[r2SCAN + spin-orbit coupling] C12H10Cl3N2Sb [P-1]: valence-band spin splitting = 0.00 meV, spin-splitting coefficient α_VB = 0.00 eV Å, conduction band spin-splitting energy = 0.00 meV, CB spin-splitting coefficient α = 0.00 eV Å
[r2SCAN and HSE06] tetragonal Cs₄K₂CuSi₂O₈ [P4₂/mnm]: maximum polar-mode LO frequency ω_LO = 956 1/cm
[r2SCAN+rVV10] C9H5BrO2 [P21]: hole effective mass along the b axis = 8.0 m₀
[r2SCAN+rVV10] C18H18FNO [P-1]: Bader partial charge averaged over C sites = 0.11 e, Bader partial charge averaged over H sites = 0.06 e, Bader partial charge averaged over O sites = -1.12 e, Bader partial charge averaged over N sites = -1.21 e, Bader partial charge averaged over F sites = -0.70 e
[DFT-r2SCAN] orthorhombic AgScSbS₄ [Imma]: volume-normalized absorption cross section of a small nanosphere in water (400–700 nm) = 6.0 μm²/μm³, volume-normalized absorption cross section of a small nanosphere in water (700–1350 nm) = 3.4 μm²/μm³
[DFT-r2SCAN] orthorhombic Gd₂(CN₂)NBr [Cmmm]: effective electron mass in the b direction = 0.79 m₀, effective electron mass in the c direction = 0.84 m₀, conduction-band effective mass along a = 1.2 m₀
[DFT-r2SCAN] hexagonal BaHgO₂ [P6₃22]: in-plane (ab) hole effective mass = 3.9 m₀, hole effective mass along [001] = 1.4 m₀
[r2SCAN+rVV10] tetragonal Cs₄VS₄ [P4₂/nmc]: Curie temperature (Tc) = 3.9 K, MFA critical temperature T_c = 5.3 K, T_CW = 5.3 K, spin wave (SW) bandwidth W_SW = 6.1 meV, spin-wave stiffness constant D = 24 meV Å², exchange stiffness constant = 0.03 pJ/m
[MGGAC] wolframite-type InNbO₄, -1% biaxial strain in the (001) plane (remark: doubtful): reciprocal of the direction-averaged inverse hole effective mass = 1.996 m₀
[r2SCAN+rVV10 with HSE06 band edges] wurtzite GaSb [P63mc], Mg on Ga's site, in the growth that favours it most: formation energy with the Fermi level at midgap = 0.26 eV
[r2SCAN with HSE06 band edges] SiC [P3m1], interstitial C: reorganization energy for hole capture by the q = 0 defect = 0.41 eV, E_em (radiative h⁺ capture, initial charge 0) = 1.16 eV, photoluminescence linewidth at 300 K for recombination of a valence-band hole with the defect in charge state 0 = 0.51 eV
[DFT-r2SCAN] tetragonal ordered Hf₀.₅Ti₁.₅Zn [P4/mmm]: Hf 5d orbital occupancy per atom = 3.2, centroid of the occupied Hf 5d PDOS (E_F = 0) = -1.60 eV, Ti 3d orbital occupancy per atom = 3.0, centroid of the occupied Ti 3d PDOS (E_F = 0) = -1.34 eV, Zn 3d orbital occupancy per atom = 9.9, centroid of the occupied Zn 3d PDOS (E_F = 0) = -7.29 eV
[HSE06 + spin-orbit coupling] InF [P4/nmm]: relaxation-time-normalized electrical conductivity of the undoped crystal parallel to the a axis at 300 K = 110 ×10¹⁸ per Ω m s, relaxation-time-normalized electrical conductivity of the undoped crystal parallel to the a axis at 600 K = 110 ×10¹⁸ per Ω m s, relaxation-time-normalized electrical conductivity of the undoped crystal parallel to the a axis at 900 K = 120 ×10¹⁸ per Ω m s, conductivity-to-relaxation-time ratio (undoped, c direction, 300 K) = 66 ×10¹⁸ per Ω m s, conductivity-to-relaxation-time ratio (undoped, c direction, 600 K) = 67 ×10¹⁸ per Ω m s, conductivity-to-relaxation-time ratio (undoped, c direction, 900 K) = 67 ×10¹⁸ per Ω m s
[DFT-r2SCAN] trigonal CsInMo₂O₈ [P3̄m1]: electric field gradient V_zz at Cs = -4.67 ×10²¹ V/m², asymmetry parameter of the electric field gradient at Cs = 0.00, Cs NQCC (absolute value) = 0.387 MHz, highest pure quadrupole resonance frequency of cesium = 0.083 MHz, electric field gradient V_zz at In = -1.48 ×10²¹ V/m², asymmetry parameter of the electric field gradient at In = 0.00
[DFT-r2SCAN] monoclinic Tl₂Rh₂NpS₆ [C2/m]: energy of cohesion = 4.31 eV atom⁻¹, D_calc = 6.79 g/cm^3, E_form (SOC) = -0.900 eV atom⁻¹
[DFT-PBEsol] tetragonal PrMn₂Si₂ [I4/mmm]: a-axis length = 3.897 Å, c-axis length = 10.20 Å, D_calc = 6.580 g/cm^3, mean nearest-neighbor separation = 2.480 Å, mean separation ⟨d⟩ between silicon and its 5 closest neighbors = 2.374 Å; vs experimental value: a = 4.02, c = 10.548 Å (diffraction), density = 5.94 g/cm³ (ThCr2Si2 type, powder, 293 K, from lattice constants, neutron diffraction)